Computed values

With DFT-HSE06, we obtain for the (N_O + Va_O) complex in quartz-type germanium(IV) oxide (remark: N_O–v_O(+2) has rearranged away from the named sites; a lower state of N_O–v_O(+2) may be missing; N_O–v_O(+1) has rearranged away from the named sites) a double donor level (2+/+) above E_v of 0.92 eV and a double donor level (2+/+) below E_c of 4.55 eV. Calculations on BaAuAs2 [Cmcm] with r2SCAN+rVV10 yield a stiffness matrix element C44 of 24.1 GPa, a stiffness matrix element C55 of 23.3 GPa and a stiffness matrix element C66 of 32.1 GPa. With DFT-r2SCAN, we obtain for Ag2FeSnS4 [I-42m] a stiffness matrix element C11 of 72.9 GPa, a stiffness matrix element C12 of 56.2 GPa, a stiffness matrix element C13 of 52.9 GPa, a stiffness matrix element C33 of 80.4 GPa, a stiffness matrix element C44 of 21.3 GPa and a stiffness matrix element C66 of 30.6 GPa. With G0W0 from r2SCAN, we obtain for Mg3NiO4 [Pm-3m] (gap: G0W0, wavelength: 248, thickness: 500) (remark: by VASP) a calculated E_g (G0W0, target gap for shifting the spectrum) of 4.50 eV. Calculations on K3NaTe2 [P-4m2] with DFT-PBEsol yield a lowest zone-center optical phonon frequency (negative if imaginary) of 49.93 cm⁻¹, a relative permittivity ε_r (electronic contribution, averaged over directions) of 3.750, a static refractive index n(0) averaged over directions of 1.937 and a birefringence n_∥ − n_⊥ relative to the optic axis of -0.003. Calculations on SrFe2(PO4)2 [P21/c] with r2SCAN+U yield a stiffness matrix element C46 of 5.8 GPa. Calculations on Na3Ca3ReO8 [R-3m] with DFT-r2SCAN yield a convex hull distance ΔE_hull of 47 meV/atom, a cohesive energy E_c of 5.07 eV per atom, a mass density of 3.98 g cm⁻³ and a formation energy with SOC of -2.413 eV per atom. With r2SCAN+rVV10, we obtain for GeSb2Se4 [R-3m] (-2.25% uniaxial deformation along [0001], cell otherwise fixed) a lowest zone-center optical phonon frequency (negative if imaginary) of 17.10 cm⁻¹. Calculations on Pd8Mn [I4/mmm] (alternating spin-up and spin-down (001) planes) with DFT-HSE06 yield a N(E) within ~0.4 eV of E_F of 0.647 states/eV per atom and a largest local spin magnetic moment μ_spin of 4.427 μ_B. With DFT-r2SCAN, we obtain for Ba12IrPd6 [R-3] a ΔH_f of -0.4 eV per atom. With HSE06+SOC, we obtain for NaTa3N5 [Cmcm] a thermopower S (undoped, a direction, 300 K) of 9 μV K⁻¹, a thermopower S (undoped, a direction, 600 K) of 20 μV K⁻¹, a thermopower S (undoped, a direction, 900 K) of 27 μV K⁻¹, an intrinsic b-axis thermopower at 300 K of 1 μV K⁻¹, an intrinsic b-axis thermopower at 600 K of 3 μV K⁻¹ and an intrinsic b-axis thermopower at 900 K of 4 μV K⁻¹. With DFT-r2SCAN, we obtain for Ba3YB9O18 [P63/m] a B_0 of 58 GPa. With DFT-r2SCAN, we obtain for Ca3Pd2Pt [P4/mmm] a 3d-projected local density of states at the Fermi level per eV per calcium atom of 0.20, a 4d-projected local density of states at the Fermi level per eV per palladium atom of 0.13 and a 5d-projected local density of states at the Fermi level per eV per platinum atom of 0.092. With DFT-r2SCAN, we obtain for Sr2LaY [P4mm] an intensity reflection coefficient at 450 nm of 59 %, an intensity reflection coefficient at 550 nm of 60 %, an intensity reflection coefficient at 633 nm of 60 % and an intensity reflection coefficient at 650 nm of 59 %. With DFT-r2SCAN, we obtain for ZnIn5Ga4 [C2/m] a CIE 1976 lightness of 96, a redness (a*) of 0.00, a b* (CIELAB color) of 0.00 and a C* of 0.00. Calculations on N_i in SrNb8O14 [Pbam] with DFT-PBEsol yield an excess volume of the cell with one added N atom over the pristine cell of 5.4 Å3 and a change in total magnetic moment of the cell on adding one N atom of 0.00 μ_B. Calculations on USbBi [P4/nmm] (+3.6% (001) biaxial strain) with HISS yield a calculated bandgap energy of 0.0 eV. With DFT-r2SCAN, we obtain for Y2Sn5 [Pmmn] a highest lattice vibrational frequency of 184 cm⁻¹, a phonon band center of 111 cm⁻¹, a Debye temperature θ_D from the average phonon frequency of 212 K, a maximum phonon gap of 0 cm⁻¹, a vibrational zero-point energy of 20.6 meV/atom and a c_V(298 K) of 0.220 J/g·K. Calculations on SnGeS3 [P21/c] with r2SCAN+SOC yield an intrinsic electron or hole concentration at 900 K of 5e+15 cm^-3. Calculations on Zr48CrSi15 [P1] (pH: 7) with a Pourbaix diagram (r2SCAN, with tabulated energies of ions and oxides) yield an energy above the Pourbaix hull at pH = 7 and E = 1.23 V of 9.80 eV per atom, an atomic fraction lost to dissolution or gas evolution at pH 7 and 1.23 V (excluding O and H) of 2 % and a volume ratio of oxygen-containing solid products to the parent phase at pH 7 and 1.23 V of 1.6. With DFT-r2SCAN, we obtain for LaZn2Al2 [P4/nmm] an electronic DOS at the Fermi energy of 0.30 per eV per atom. With DFT-r2SCAN, we obtain for Sc5Ni2Cu [I4/mcm] a hydrostatic bulk modulus of 75.9 GPa. With DFT-r2SCAN, we obtain for Mo2AlSi3 [P4mm] an electronic DOS at the Fermi energy of 0.43 per eV per atom. Calculations on V4O7F5 [C2] with r2SCAN+U yield a μ_0M_s of 0.061 T and a DOS spin polarization at E_F of 100 %.